DFT results

wurtzite cadmium selenide (No. 186), pressure: 1 GPa by bond-order (force field) => volume 27.2 Å³/atom; vs lab value: CdSe (P63mc) at ambient pressure: volume 28.05 Å³/atom (diffraction)
GeLaLiS4 (No. 11) by r2SCAN => formation energy -1.40 eV/atom
BeMgO2 (No. 122) by PBE0 => net magnetic moment 0.00 μB/atom
Ba2CrO6Ru (No. 187) by r2SCAN => density 6.51 g/cm³, energy above competing phases 15 meV/atom, cohesive energy 5.49 eV/atom
AlBaGeH (No. 156) by SevenNet-0 (machine-learned potential) => volume 22.1 Å³/atom; vs lab value: volume 21.32 Å³/atom (300 K, diffraction)
CsCl-type CuPd, uniaxial [110] strain of -2% by MACE-MPA-0 (machine-learned potential) => volume 13.8 Å³/atom; vs lab value: unstrained CuPd (Pm-3m): volume 13.34 Å³/atom (diffraction)
C2MoTaV (No. 160) by PET-OMat-S (machine-learned potential) => elastic constant C44 114.6 GPa, Poisson's ratio (Hill average) 0.286, longitudinal speed of sound in a polycrystal 6.494 km/s, transverse speed of sound in a polycrystal 3.558 km/s, elastic Debye temperature 522.3 K
ordered Al4.5In1.5S7 (No. 6) by HSE06 => calculated band gap 0.00 eV
Cl2Cu3H6O6Zn (No. 166) by r2SCAN => density 3.77 g/cm³, energy above competing phases -8 meV/atom, cohesive energy 3.63 eV/atom
β-silicon carbide, +1.5% biaxial strain parallel to (110) by LDA => hole mass (harmonic mean over directions) 0.518 m_e, energy relative to the unstrained cell 8.123 meV/atom, mean in-plane stress, positive in tension 8.403 GPa; vs lab value: unstrained SiC (3C, F-43m): hole mass 0.45 m_e
BaS5Sn2 (No. 56) by r²SCAN+rVV10 => calculated band gap 1.97 eV; vs lab value: BaS5Sn2 (orthorhombic): band gap 2.35 eV (single crystal, approximate value)
ClO5ScTe2 (No. 2) by r²SCAN+rVV10 => volume 17.4 Å³/atom
B4H4S6 (No. 1) by r2SCAN => net magnetic moment 0.00 μB/atom
Ba3C3CoN3 (No. 176) by r2SCAN => mean lattice thermal conductivity with one isotope of each element at 300 K by the Boltzmann equation in r2SCAN 2.82 W/(m K), share of the heat-carrying phonons' scattering that is by four-phonon collisions at 300 K by the Boltzmann equation in r2SCAN 15 %
LuAg2 (P6222) by r2SCAN => formation energy -0.21 eV/atom
INbTe4 (No. 15) by HSE06 => calculated least direct gap 0.88 eV
Br3I3Na (No. 2) by at 0 K, the Pockels tensor => largest clamped Pockels coefficient r 0.00 pm/V, largest clamped n³r over the permittivity along the field 0.00 pm/V, clamped n³r in the best direction 0.0 pm/V
ordered LiBa0.75Sr0.25F3 (No. 229) by PBEsol => formation energy -3.51 eV/atom
Hf2ZrS6 (C2/m), sheet, 1 layer by PET-OMAD-S+D3(BJ) (machine-learned potential) => cleavage energy 0.66 J/m2
AlSiSr (No. 187) by PBEsol => resistivity from phonons at 300 K (in the basal plane) 38.95 μΩ cm, resistivity from phonons at 300 K (along c) 105.0 μΩ cm, electron-phonon coupling constant λ 0.790, electrons' mean free path at 300 K 4.070 nm
CaCoN (No. 131), transition: Néel by r²SCAN linear response => Curie-Weiss temperature by linear response -733 K, magnon bandwidth by linear response 523 meV, magnon speed by linear response 183.7 km/s
PtS2Se2Sn (No. 8), superlattice, 1/1 stacking by rev-vdW-DF2 => calculated band gap 0.31 eV
zirconium carbosulfide MAX phase (No. 194) by r²SCAN+rVV10 => width of the hyperbolic range of photon energy 0.00 eV, chroma C* 7, lightness L* 73, redness a* 1, yellowness b* 7, least plasma energy over polarisations 2.48 eV
ordered Al0.5Ga0.5Cl3, nanosheet by PBE+D3 => calculated widest gap near the Fermi level 4.058 eV, calculated gap between filled and empty levels 4.058 eV